Simulation summary

Ag2Mg3F8 in C2/m, #12, temp. 300 K
functional: r2SCAN meta-GGA
cubic forces at classical thermal displacements percent of harmonic: 22
four phonon percent of heat carrying phonons scattering: 14
tunnelling percent of conductivity: 22

ZnMnAl4Se8 in C2, at 600 K
functional: r2SCAN meta-GGA
frequency below which heat is carried in 100 nm grains (50%): 45 cm-1
frequency below which heat is carried in 100 nm grains (90%): 105 cm-1

Ti3Pd2Si3 in Cmcm, #63
functional: r2SCAN meta-GGA
mean Bader charge (Ti): 1.34 e
mean Bader charge (Pd): -1.21 e
mean Bader charge (Si): -0.53 e

CsKSeS in P3m1, #156
functional: MACE-MPA-0 (machine-learned potential)
remark: without LO-TO splitting
highest zone-center phonon: 357 cm⁻¹

VMnAl in P4/nmm, #129
functional: r²SCAN+SOC
orbital moments (spins along c, V): -0.024 μB
orbital moments (spins along a, V): -0.020 μB

ZrMn6Sn6 in P6/mmm, #191
functional: r2SCAN meta-GGA
percent change of axes for 1 percent of volume (a): 0.36
percent change of axes for 1 percent of volume (c): 0.27

Be5Se4S in I-4m2
functional: r²SCAN+rVV10
magnetic moment: 0.0 μB per atom

ScRhP in Pnma, #62
functional: the RPA on formation and cohesion (on r²SCAN's orbitals)
cohesive energy by the RPA: 5.62 eV per atom
formation energy by the RPA: -1.31 eV per atom

Cs2TiI6 in Fm-3m
functional: HSE06 hybrid DFT
calculated band gap: 1.8 eV
experiment: optical gap 1.02 eV (powder, indirect optical onset)

Ag2SeO3 in P21/c, #14
functional: r2SCAN meta-GGA
elastic constant (C44): 13.3 GPa
elastic constant (C55): 5.7 GPa
elastic constant (C66): 9.7 GPa
elastic constant (C15): -2.1 GPa
elastic constant (C25): 0.5 GPa
elastic constant (C35): -0.5 GPa

C6H12Li2O12S2 in P-1, #2, p-type transport
functional: r²SCAN+SOC
remark: The holes are so heavy that they may hop rather than move in bands, which the calculation assumes
Seebeck coefficient at 600 K (doping 1e+18 per cm³): 758 μV/K
Seebeck coefficient at 600 K (doping 1e+19 per cm³): 560 μV/K
Seebeck coefficient at 600 K (doping 1e+20 per cm³): 360 μV/K
Seebeck coefficient at 600 K (doping 1e+21 per cm³): 150 μV/K

VCoNi14 in Amm2, #38
functional: r²SCAN+SOC
orbital moments (spins along c, Co): 0.058 μB
orbital moments (spins along b, V): -0.006 μB
orbital moments (spins along b, Co): 0.066 μB

ordered Ba0.5Sr0.5Pt2 in F-43m, #216
functional: r2SCAN meta-GGA
mean Bader basin volume (Ba): 21.6 Å³
mean Bader basin volume (Sr): 16.6 Å³
mean Bader basin volume (Pt): 21.3 Å³

MnV2Se4S2 in R3m, #160, temp. 300 K
functional: r²SCAN+rVV10
median free path (heat carriers): 66 nm
median speed (heat carriers): 2.7 km/s
median lifetime (heat carriers): 19 ps

Ba2Rh2Al in R-3m
functional: MVS
density of states within about 0.2 eV of the Fermi level: 0.545 states/eV per atom

NbW2Mo8(40-3) slab in C2/m, #12
functional: r2SCAN meta-GGA
surface energy: 3.1 J/m²

Mg2Si0.743Sn0.257 in Fm-3m, #225, chemically disordered alloy
functional: r2SCAN meta-GGA
mean nearest neighbour distances (Mg–Si): 2.77 Å
mean nearest neighbour distances (Mg–Sn): 2.87 Å

CaCdSn in P-62m, #189
functional: HSE06+SOC
undoped Seebeck coefficient (300 K): -78 μV/K
undoped Seebeck coefficient (600 K): -90 μV/K
undoped Seebeck coefficient (900 K): -87 μV/K

SrFeF4 in C2/c, #15
functional: r²SCAN+U shifted to the HSE06 gap
refractive index at 589 nm (nearly perpendicular to the ab plane): 1.50
refractive index at 589 nm (along b): 1.50
refractive index at 589 nm (at 9° from a): 1.52

LaCrFeC2 in I-4m2, #119
functional: r2SCAN meta-GGA
interband ε2 (0.5 eV): 37
interband ε2 (0.75 eV): 36
interband ε2 (1 eV): 32
interband ε2 (1.25 eV): 25
interband ε2 (1.5 eV): 22
interband ε2 (2 eV): 16

CdSe in P42/mnm, #136
functional: HSE12
remark: without LO-TO splitting
highest zone-center phonon: 192 cm⁻¹

Ti2AlC in R-3m, #166, biaxially strained by -1.5% in the (11-20) plane
functional: DFT-LDA
volume: 13 Å³ per atom

Ta2NiSi2 in C2/m, #12
functional: r2SCAN meta-GGA
plasma frequency: 2.23 eV
rms Fermi velocity: 4.62 ×10⁵ m/s
resistivity times mean free path: 47.0 ×10⁻¹⁶ Ω m²
lowest plasma frequency: 2.09 eV
highest plasma frequency: 2.41 eV
resistivity times mean free path along best axis: 42.7 ×10⁻¹⁶ Ω m²

Pd4Ag3Al in I4/mmm, #139
functional: r2SCAN meta-GGA
elastic constant (C11): 196 GPa
elastic constant (C12): 96.6 GPa
elastic constant (C13): 139 GPa
elastic constant (C33): 162 GPa
elastic constant (C44): 75.0 GPa
elastic constant (C66): 40.1 GPa

BiInTe2 in R3m, #160, substitutional N on the Te site (NTe), 3a position (0, 0, 0.41), optimal growth conditions for forming this defect
functional: r²SCAN+rVV10 with HSE06 band edges
remark: The perfect crystal gains by a distortion that a defect or a carrier set off in another calculation, so it is probably unstable at 0 K, and these numbers are for the undistorted form
formation energy with Fermi level at valence band top (charge 0): 2.07 eV
formation energy with Fermi level at valence band top (charge -1): 2.07 eV

Mn5Sb4 in P-6m2
functional: r2SCAN meta-GGA
sizes of spin moments (with spin-orbit coupling, Sb): 0.15 μB
net spin moment (with spin-orbit coupling): 18.07 μB per formula unit

CuScHfSe4 in Imma, #74, p-type transport
functional: r²SCAN+SOC
remark: The undoped crystal's own electrons and holes change the coefficient by 10 μV/K or more up to 10¹⁹ per cm³ at 300 K, up to 10²⁰ at 600 K and up to 10²⁰ at 900 K, and the second set's often at heavier doping and lower temperature too. Those values, of which some even have their sign reversed, hang on the gap, and on giving electrons and holes the same relaxation time. r2SCAN usually makes a gap too narrow. HSE06 gives these bands a gap of 0.47 eV
highest power factor over relaxation time (300 K): 5.8 ×10¹⁰ W/(m K² s)
highest power factor over relaxation time (600 K): 20 ×10¹⁰ W/(m K² s)
highest power factor over relaxation time (900 K): 36 ×10¹⁰ W/(m K² s)

Sr2PdBi3 in Pmm2, #25
functional: r²SCAN+rVV10
mean Bader charge (Sr): 1.42 e
mean Bader charge (Pd): -0.80 e
mean Bader charge (Bi): -0.68 e

an amorphous solid of 49.0% Na2O, 1.0% La2O3, 50.0% B2O3 by moles
functional: r²SCAN+rVV10
remark: a learned potential made the glass
harmonic heat capacity (100 K): 0.463 J/(g K)
harmonic heat capacity (150 K): 0.641 J/(g K)
harmonic heat capacity (200 K): 0.770 J/(g K)
harmonic heat capacity (250 K): 0.871 J/(g K)
harmonic heat capacity (300 K): 0.954 J/(g K)
harmonic heat capacity (400 K): 1.08 J/(g K)

La2Pd9Bi in P4/mmm, #123
functional: r2SCAN meta-GGA
bulk modulus: 125 GPa

F-43m CuBr(110) on F-43m GaP(110)
functional: r²SCAN+rVV10 with HSE06 band edges
remark: not checked against measurements
valence offset (film less substrate): -0.17 eV
conduction offset (film less substrate): -0.20 eV

GaAlTeS in P3m1, #156, substitutional Bi on the Te site (BiTe), site fraction 1/9
functional: DD-r²SCANH
remark: doubtful: the k-mesh, or the interpolation on it, may be too coarse
calculated widest gap near the Fermi level: 0.592 eV
net spin moment of the cell: 1 μB
largest spin moment on one atom: 0.207 μB